DFT results

According to SevenNet-l3i5+D3(BJ) (machine-learned potential), F (space group Fmmm) (at 2 GPa) (remark: doubtful: it relaxed to a cell whose proportions differ from the given one's by over 8%) has a V/N of 11.5 Å3/atom.

At the HSE level, In<sub>2</sub>YRbBr<sub>6</sub> (space group #146) (-0.8% biaxial strain in the (10-10) plane) shows a V/N of 40.8 Å3/atom.

According to LDA, MgTaRuPt (space group F-43m) has a V/N of 15.0 Å3/atom.

At the PET-OMat-S (machine-learned potential) level, SnTa<sub>3</sub>O<sub>8</sub> (space group #3) shows a V/N of 13.0 Å3/atom.

At the GGA-PBEsol level, Sb<sub>4</sub>AlN<sub>5</sub> (space group #160) shows a V/N of 18.0 Å3/atom.

According to r²SCAN, Pt<sub>4</sub>IrNb<sub>5</sub> (space group #123) has a V/N of 16.1 Å3/atom.

At the r²SCAN level, Li2BaPt (space group R3m) shows a V/N of 24.5 Å3/atom.

According to r²SCAN, B20 nickel monosilicide (-2.4% uniaxial strain along [001]) has a V/N of 11.1 Å3/atom. Measurements on unstrained NiSi (Pnma) find a volume of 12.10 Å³/atom (diffraction).

At the PET-MAD-S 1.6 (machine-learned potential) level, ordered KCl<sub>0.2</sub>I<sub>0.8</sub> (space group #71) shows a V/N of 41.5 Å3/atom.

At the r²SCAN level, CrRa<sub>2</sub>H<sub>6</sub> (space group #225) shows a V/N of 15.8 Å3/atom.

At the r²SCAN level, GaPd<sub>6</sub>La<sub>2</sub>Si (space group #59) shows a V/N of 19.9 Å3/atom.

According to HSE, Mn4Rh4Bi3Sb (space group P-43m) has a V/N of 20.2 Å3/atom.

According to r²SCAN, YAcRb<sub>2</sub>Se<sub>4</sub> (space group #10) has a V/N of 33.7 Å3/atom.

According to PET-OMAD-S (machine-learned potential), SrMg2H6 (space group P4/mmm) has a V/N of 12.5 Å3/atom.

At the SevenNet-0 (machine-learned potential) level, W3N2 (space group R-3m) shows a V/N of 11.4 Å3/atom.

According to r²SCAN, CoOsZr<sub>2</sub> (space group #166) (remark: not the ground state) has a V/N of 17.2 Å3/atom.

According to MACE-MPA-0 (machine-learned potential), SnIn<sub>2</sub>Ag<sub>2</sub>Sb (space group #160) has a V/N of 26.3 Å3/atom.

At the r²SCAN level, RhSb3 (space group Im-3) shows a V/N of 25.2 Å3/atom. When RhSb3 (Im-3) is measured, the volume is 24.59 Å³/atom (diffraction).

According to GGA-PBEsol, zirconium dialuminide (space group #191) has a V/N of 17.7 Å3/atom.

At the LDA level, Ta<sub>3</sub>B<sub>2</sub>S (space group #194) shows a V/N of 12.8 Å3/atom.

According to r²SCAN, K<sub>3</sub>Sr<sub>5</sub>Ge<sub>4</sub>Ta<sub>4</sub>O<sub>24</sub> (space group #166) has a V/N of 12.3 Å3/atom.

According to PET-MAD-S 1.6 (machine-learned potential), Pb<sub>2</sub>OPo (space group #129) has a V/N of 28.7 Å3/atom.

According to SevenNet-0 (machine-learned potential), Ga<sub>2</sub>Ni<sub>2</sub>Ge (space group #12) has a V/N of 14.2 Å3/atom.

At the r²SCAN level, CuNiCa<sub>3</sub> (space group #11) shows a V/N of 25.7 Å3/atom.